Calculated properties

monoclinic Cu2SiS3 (Cc) / r2SCAN (remark: signs depend on the cell's orientation) / d<sub>31</sub> 0.4 pC/N / d<sub>32</sub> -0.4 pC/N / d<sub>33</sub> 0.8 pC/N / d<sub>35</sub> -0.8 pC/N
Hf2PdO (Cmcm), on the lattice of Hf2PdN / r2SCAN / calculated band gap 0.0 eV
intermetallic ScCuGa<sub>5</sub> (P4/mmm) / r2SCAN / Allen-Dynes logarithmic average frequency ω<sub>ln</sub> calculated with the r2SCAN functional 12.7 meV / intrinsic London penetration depth calculated with r²SCAN 39 nm / ξ<sub>0</sub> (clean limit, r2SCAN) 331 nm / spread of SC gap Δ(k) over the FS, r2SCAN 46 % / λ<sub>ep</sub>⟨(ħω)²⟩ with the r²SCAN functional 157 meV²
thulium sulfide Tm<sub>2</sub>S<sub>3</sub> (Ia-3), at the r2SCAN geometry / an optimally tuned hybrid (remark: 4f levels left out) / calculated direct band gap 3.80 eV
SrAg8Te6 (R-3) / r2SCAN+rVV10 / g(E<sub>F</sub>) 0.59 per eV per atom
Mg<sub>2</sub>Cd<sub>3</sub>TeS<sub>4</sub> (I-4m2), Mg vacancy (VMg), growth conditions giving the lowest defect formation energy / r2SCAN+rVV10 with HSE06 band edges (remark: further charges may be stable) / formation energy at the VBM for charge state -1 2.86 eV / formation energy at the VBM for charge state -2 3.40 eV
As<sub>2</sub>Se (P-3m1) / r2SCAN+rVV10 / average Bader volume per As atom 21.4 Å^3 / average Bader volume per Se atom 25.8 Å^3
trigonal RbMo(SO₄)₂ (P3̄) / r2SCAN+U shifted to the HSE06 gap / photon energy at which the direct absorption coefficient reaches 1 μm⁻¹ 4.78 eV / calculated onset energy in excess of the band gap E<sub>g</sub> 0.83 eV / photon energy at which the direct absorption coefficient reaches 10 μm⁻¹ 6.20 eV / α<sub>direct</sub> at λ = 589 nm 0.00 per μm / photovoltaic efficiency limit of a 0.5 μm film from direct optical transitions 0.0 %
layered LiTiO2 (R-3m), pH: 7 / a Pourbaix diagram (r2SCAN, with tabulated energies of ions and oxides) / Gibbs free energy relative to the stable Pourbaix phases at 0 V and pH 7 0.35 eV per atom / mole fraction of constituent elements other than O and H leached or evolved as gas at 0 V, pH 7 50 % / volume ratio of oxygen-containing solid products to the parent phase at pH 7 and 0 V 0.9
hafnium rhodium arsenide HfRh<sub>7</sub>As<sub>2</sub> (I4/mmm) / r2SCAN / principal EFG component V<sub>zz</sub> at the Hf site -2.76 ×10²¹ V/m² / (V<sub>xx</sub> − V<sub>yy</sub>)/V<sub>zz</sub> at the Hf site 0.00 / magnitude of e²qQ/h at the Hf site 225 MHz / highest NQR transition frequency for Hf 48.2 MHz / principal EFG component V<sub>zz</sub> at the As site 2.60 ×10²¹ V/m² / (V<sub>xx</sub> − V<sub>yy</sub>)/V<sub>zz</sub> at the As site 0.00
niobium vanadium ruthenium silicide NbVRu<sub>3</sub>Si<sub>2</sub> (R3m), (0001) biaxial strain, ε = +2% / r2SCAN / strain perpendicular to the (0001) plane -1.579 %
hafnium cobalt nitride Hf<sub>2</sub>CoN<sub>2</sub> (I4/mmm), (001) surface plane, 5.8 Å thick film / PBEsol / calculated band gap 0.0 eV
C<sub>16</sub>H<sub>19</sub>OP (Pc) / r2SCAN+rVV10 / formation energy -0.1 eV per atom
Y6MoO12 (R-3), C on O's site, site 18f at 0.03 0.22 0.4 / r2SCAN with HSE06 band edges (remark: further charges may be stable) / zero-phonon line for hole capture in charge state +3 2.38 eV / d<sub>FC</sub> (hole capture, initial charge state +3) 0.77 eV / ⟨ħω⟩ (h⁺ capture, initial q = +3) 72 meV / lower bound on the Huang–Rhys factor S for hole capture in charge state +3 10.7 / classical hole capture barrier (q = +3) 0.83 eV / emission peak energy for radiative hole capture in charge state +3 1.60 eV
TlHPbF<sub>6</sub> (P1) / SevenNet-0 (machine-learned potential) / lowest zone-center optical phonon frequency (negative if imaginary) 36.21 cm-1
cubic Zn-Cl boracite (Zn<sub>3</sub>B<sub>7</sub>O<sub>13</sub>Cl) / r2SCAN / E above hull 16 meV/atom / crystal binding energy relative to isolated atoms 5.93 eV per atom / calculated density 3.93 g/cm^3
α-CdP<sub>2</sub> / an independent-particle absorption spectrum (r2SCAN, shifted to HSE06's gap) / calculated energy of the absorption threshold above the fundamental gap 0.36 eV
copper magnesium aluminum oxide CuMg<sub>14</sub>AlO<sub>16</sub> (Pmmm) / r2SCAN / rate of change of the band gap with pressure 27.7 meV/GPa / calculated derivative of the band gap with respect to ln V -4.64 eV / bulk modulus −V(∂P/∂V) 168 GPa
8H-SiC, C vacancy (VC), 2b position, (x, y, z) = (1/3, 2/3, 0.22), growth chemical potentials giving the defect its lowest E<sub>form</sub> / r2SCAN with HSE06 band edges / formation energy at the VBM for charge state +2 0.74 eV / formation energy at the VBM for charge state +1 2.42 eV / formation energy at the VBM for charge state 0 4.33 eV / formation energy at the VBM for charge state -1 7.15 eV / formation energy at the VBM for charge state -2 9.98 eV
CaLa3NiPd11 (Fmm2), (111) surface, no spin / r2SCAN / surface energy 1.2 J m-2
Mn<sub>12</sub>O<sub>7</sub>F<sub>17</sub> (P1) / r2SCAN+U / electron effective mass at 11° from [1−10] 2.6 m₀ / m<sub>e</sub>* (11° from c*) 5.1 m₀
SiSe<sub>2</sub> (P2<sub>1</sub>/c), absolute temperature 300 K / r2SCAN+rVV10 / ω at 50% κ<sub>ph</sub> accumulation 30 cm-1 / ω at 90% κ<sub>ph</sub> accumulation 153 cm-1
BaZn2AlSi (Imm2) / r2SCAN / 400–700 nm absorption cross section per volume of a sphere in water in the small-particle limit 11 μm²/μm³ / 700–1350 nm absorption cross section per volume of a sphere in water in the small-particle limit 6.7 μm²/μm³
aluminum nitride AlN, B–Mg complex (BAl–MgAl) / HSE06 / magnetic moment (q = +1) 2 μB / magnetic moment (q = 0) 1 μB / magnetic moment (q = -1) 0 μB